DFT-PBEsol gives osarsite (OsAsS) a lowest optical phonon at the zone centre (negative if imaginary) of 130.5 cm⁻¹, a mean linear thermal expansion coefficient at 300 K of 5.359 10⁻⁶/K, a mean Grüneisen parameter at 300 K of 1.378, a heat capacity at constant pressure at 300 K of 65.64 J/(mol K) and an entropy at 298.15 K of 71.04 J/(mol K).
DFT-PBEsol predicts that AlB2-type ZrB2 has a lowest optical phonon at the zone centre (negative if imaginary) of 461.9 cm⁻¹, a mean linear thermal expansion coefficient at 300 K of 4.671 10⁻⁶/K, a thermal expansion coefficient across the c axis at 300 K of 4.061 10⁻⁶/K, a thermal expansion coefficient along the c axis at 300 K of 5.892 10⁻⁶/K, a mean Grüneisen parameter at 300 K of 1.333 and a heat capacity at constant pressure at 300 K of 48.21 J/(mol K). Experiment gives it a linear thermal expansion coefficient of 6 10⁻⁶/K (298 to 1273 K, approximate), a linear thermal expansion coefficient of 6.8 10⁻⁶/K (hexagonal, in the basal plane, 298 to 1273 K), a linear thermal expansion coefficient of 5.9 10⁻⁶/K (hexagonal, along c, 298 to 1273 K) and a heat capacity of 48.24 J/(mol K) (298.15 K, adiabatic calorimetry).
DFT-PBEsol predicts that Bi2 O6 Sr1 (P-31m) has a lowest optical phonon at the zone centre (negative if imaginary) of 81.68 cm⁻¹, a mean linear thermal expansion coefficient at 300 K of 6.967 10⁻⁶/K, a mean Grüneisen parameter at 300 K of 0.705, a heat capacity at constant pressure at 300 K of 183.06 J/(mol K) and an entropy at 298.15 K of 218.97 J/(mol K).
DFT-PBEsol predicts that As1 In4 P3 (I-42m) has a lowest optical phonon at the zone centre (negative if imaginary) of 58.60 cm⁻¹, a mean linear thermal expansion coefficient at 300 K of 4.195 10⁻⁶/K, a mean Grüneisen parameter at 300 K of 0.548, a heat capacity at constant pressure at 300 K of 183.76 J/(mol K) and an entropy at 298.15 K of 273.60 J/(mol K).
DFT-PBEsol gives ZrTiN2 (R-3m) a lowest optical phonon at the zone centre (negative if imaginary) of 178.6 cm⁻¹, a mean linear thermal expansion coefficient at 300 K of 6.800 10⁻⁶/K, a thermal expansion coefficient across the c axis at 300 K of 6.909 10⁻⁶/K, a thermal expansion coefficient along the c axis at 300 K of 6.584 10⁻⁶/K, a mean Grüneisen parameter at 300 K of 1.844 and a heat capacity at constant pressure at 300 K of 78.40 J/(mol K).
PET-OMAD-S (machine-learned potential) predicts that ω-Ti has a lowest optical phonon at the zone centre (negative if imaginary) of 112.7 cm⁻¹, a mean linear thermal expansion coefficient at 300 K of 14.11 10⁻⁶/K, a thermal expansion coefficient across the c axis at 300 K of 7.165 10⁻⁶/K, a thermal expansion coefficient along the c axis at 300 K of 28.00 10⁻⁶/K, a mean Grüneisen parameter at 300 K of 1.833 and a heat capacity at constant pressure at 300 K of 23.83 J/(mol K). In the lab, it shows a linear thermal expansion coefficient of 8.36 10⁻⁶/K (polycrystal, 300 K, X-ray diffraction), a linear thermal expansion coefficient of 8.44 10⁻⁶/K (polycrystal, in the basal plane, 300 K, X-ray diffraction) and a linear thermal expansion coefficient of 8.25 10⁻⁶/K (polycrystal, along c, 300 K, X-ray diffraction). In the lab, Ti (P63/mmc) shows a Grüneisen parameter of 1.25 and a heat capacity of 25.2 J/(mol K) (293 K).
DFT-PBEsol gives Cd3 Se2 Te1 (P-3m1) a lowest optical phonon at the zone centre (negative if imaginary) of 42.95 cm⁻¹, a mean linear thermal expansion coefficient at 300 K of 21.74 10⁻⁶/K, a mean Grüneisen parameter at 300 K of 2.502, a heat capacity at constant pressure at 300 K of 155.22 J/(mol K) and an entropy at 298.15 K of 284.70 J/(mol K).
DFT-PBEsol gives AgAl (I41/amd) a lowest optical phonon at the zone centre (negative if imaginary) of 103.9 cm⁻¹, a mean linear thermal expansion coefficient at 300 K of 20.50 10⁻⁶/K, a thermal expansion coefficient across the c axis at 300 K of 17.68 10⁻⁶/K, a thermal expansion coefficient along the c axis at 300 K of 26.14 10⁻⁶/K, a mean Grüneisen parameter at 300 K of 2.576 and a heat capacity at constant pressure at 300 K of 50.16 J/(mol K).